Q: What does DFT (r2SCAN) give for CoNiP [F-43m, no. 216]?
A: The modulus of elasticity in shear is 100 GPa, the E-modulus is 257 GPa, the negative ratio of transverse to axial strain is 0.29, the calculated density is 7.18 g/cm^3, the bulk modulus B is 201 GPa and the A^U is 0.00.

Task: estimate the DFT (r2SCAN) result for Ir on a GaP(001) substrate.
Answer: specific interfacial energy 0.84 J/m²

Q: What does r2SCAN+rVV10 shifted to the HSE06 gap give for CsRbTl2Cl8 [I-4, no. 82]?
A: The ordinary index no at 589 nm (E ⊥ c) is 1.79 and the refractive index nc at 589 nm is 1.78.

Q: What does DFT (r2SCAN) give for Ca3Rh7Ga2 [R-3m, no. 166]?
A: The reflectance at a wavelength of 450 nm is 62 %, the reflectance at a wavelength of 550 nm is 64 %, the reflectance at a wavelength of 633 nm is 68 % and the reflectance at a wavelength of 650 nm is 69 %.

Q: What does DFT (r2SCAN) give for CdCoNiIn [F-43m, no. 216] (remark: not the ground state; doubtful)?
A: The E_f is 0.08 eV atom⁻¹.

Task: estimate the DFT (r2SCAN) result for the neutral point defect V_{In} in ScIn2TaO6 [P312, no. 149].
Answer: vacancy-induced change in total magnetic moment 0.00 μ_B

Task: estimate the r2SCAN+rVV10 result for Ba3GeI2 [Fddd, no. 70].
Answer: mean atomic volume 43.4 Å³/atom
When it is measured, the volume is 43.70 Å³/atom (diffraction).

Q: What does hybrid DFT (HSE06) give for Nb3VZn2C2 [P3m1, no. 156] (remark: doubtful: it includes the strain energy of another functional's geometry)?
A: The E_f is -0.46 eV atom⁻¹.

Task: estimate the DFT (r2SCAN) result for Sr2IrPt3Sb4 [P-4m2, no. 115].
Answer: CIELAB lightness L* 74, a* -1, b* coordinate in CIELAB colour space 12 and CIE 1976 a,b chroma 12

Q: What does DFT (r2SCAN) give for AgMnCrS4 [Imma, no. 74]?
A: The elastic stiffness constant C11 is 119 GPa, the elastic stiffness constant C12 is 56.2 GPa, the elastic stiffness constant C13 is 70.1 GPa, the elastic stiffness constant C22 is 128 GPa, the elastic stiffness constant C23 is 72.3 GPa and the elastic stiffness constant C33 is 109 GPa.

Task: estimate the DFT (r2SCAN) result for HfTa3C4 [Pm-3m, no. 221].
Answer: ΔSC 1.3 meV, spread in the pairing gap Δ 43 %, London penetration depth λL 36 nm, superconducting coherence length 84 nm, electronic specific heat coefficient γ including electron-phonon enhancement 9.5 mJ/(K² mol of formula units) and sum of the spin-up and spin-down DOS at the Fermi energy 0.28 per eV per atom

Q: What does r2SCAN+U give for the neutral point defect V_{B} in Sr6YCr(BO3)6 [R-3, no. 148] (B-rich)?
A: The defect formation enthalpy ΔHf is 8.78 eV.

Q: What does hybrid DFT (HSE06) give for Pd3Au2In2 [R-3m, no. 166]?
A: The computed VBM–CBM gap is 0.00 eV.

Task: estimate the HSE06+BSE result for AlPO4 (aluminum phosphate) [P21, no. 4].
Answer: ground-state direct-exciton binding energy 1.496 eV and refractive index n at 589 nm with electron-hole interaction 1.524
In the lab, AlPO4 (berlinite, P3121) shows a refractive index of 1.524 (at 589 nm).

Task: estimate the DFT (r2SCAN) result for a (100) slab of BaCu2GaS4 [I-42m, no. 121] (15.8 Å film) (remark: doubtful: the cell's symmetry or starting geometry may have kept it from a lower structure).
Answer: surface energy γ 0.37 J/m²

Q: What does DFT (r2SCAN) give for Pt2Bi [C2/m]?
A: The ρλ along the worst axis is 17.8 ×10⁻¹⁶ Ω m².